Simulation summary

Formula; Symmetry; System; Theory; Remark; Result; experiment
AsNa2PS4; No. 1; -; r2SCAN+D3(BJ); -; "direction-averaged optical dielectric constant 4.864; orientationally averaged refractive index in the long-wavelength limit 2.205"; -
AgCaSe4SrY; No. 10; under biaxial strain of +1.6% in the (001) plane, other dimensions fixed; r2SCAN meta-GGA; -; "direction-averaged optical dielectric constant 6.012; orientationally averaged refractive index in the long-wavelength limit 2.452"; -
SnS2; Pna21; -; r2SCAN+D3(BJ); -; "direction-averaged optical dielectric constant 5.166; orientationally averaged refractive index in the long-wavelength limit 2.273"; SnS2 (P-3m1): electronic permittivity 5.7 (along c), refractive index 2.85 (in the basal plane)
ZnHgO2; C2/c; -; r2SCAN meta-GGA; doubtful; "direction-averaged optical dielectric constant 6.133; orientationally averaged refractive index in the long-wavelength limit 2.477"; -
AlO3Sb; No. 160; -; AM05; -; "direction-averaged optical dielectric constant 5.036; orientationally averaged refractive index in the long-wavelength limit 2.244; birefringence (ne − no) -0.131"; -
FrAuI2Cl; I4/mmm; -; GGA-PBEsol; doubtful; "direction-averaged optical dielectric constant 15.41; orientationally averaged refractive index in the long-wavelength limit 3.925"; -
Ga3P2Sb; No. 44; -; GAM; doubtful; "direction-averaged optical dielectric constant 11.14; orientationally averaged refractive index in the long-wavelength limit 3.337"; -
Hf2N4OSTi2; No. 38; -; GGA-PBEsol; doubtful; "direction-averaged optical dielectric constant 8.299; orientationally averaged refractive index in the long-wavelength limit 2.881"; -
AlAuTi; No. 216; -; GGA-PBEsol; doubtful; "direction-averaged optical dielectric constant 25.17; orientationally averaged refractive index in the long-wavelength limit 5.017"; -
ClF3H2Na2; No. 6; -; r2SCAN+D3(BJ)-ATM; -; "direction-averaged optical dielectric constant 1.938; orientationally averaged refractive index in the long-wavelength limit 1.392"; -
Lu2O3; No. 12; -; r2SCAN+D4; -; "direction-averaged optical dielectric constant 4.155; orientationally averaged refractive index in the long-wavelength limit 2.038"; Lu2O3 (Ia-3): electronic permittivity 4, refractive index 1.93 (ceramic, at 532 nm)
CaTlO6Br; P312; -; GAM; doubtful; "direction-averaged optical dielectric constant 4.503; orientationally averaged refractive index in the long-wavelength limit 2.122"; -
BeHgTe4Zn2; No. 115; -; GGA-PBEsol; doubtful; "direction-averaged optical dielectric constant 10.05; orientationally averaged refractive index in the long-wavelength limit 3.170"; -
GeO4Sr2; No. 70; -; r2SCAN meta-GGA; -; "direction-averaged optical dielectric constant 3.051; orientationally averaged refractive index in the long-wavelength limit 1.747"; -
PSbSiZn; No. 9; under biaxial strain of +1.5% in the (001) plane, other dimensions fixed; r2SCAN meta-GGA; doubtful; "direction-averaged optical dielectric constant 12.40; orientationally averaged refractive index in the long-wavelength limit 3.521"; -
C4CuInN4; No. 215; -; BLYP+U; -; "direction-averaged optical dielectric constant 2.457; orientationally averaged refractive index in the long-wavelength limit 1.568; birefringence (ne − no) 0.000"; -
Mg3O7Zn4; No. 160; biaxially strained by +2% in the (0001) plane; r2SCAN+D3(BJ)-ATM; -; "direction-averaged optical dielectric constant 3.659; orientationally averaged refractive index in the long-wavelength limit 1.913"; -
As2S2Se; No. 166; -; SOGGA; doubtful; "direction-averaged optical dielectric constant 23.49; orientationally averaged refractive index in the long-wavelength limit 4.847"; As2S2Se (amorphous): refractive index 2.55 (at 1550 nm)
As2Au3CsRb2; No. 166; -; GGA-PBEsol; doubtful; "direction-averaged optical dielectric constant 8.480; orientationally averaged refractive index in the long-wavelength limit 2.912"; -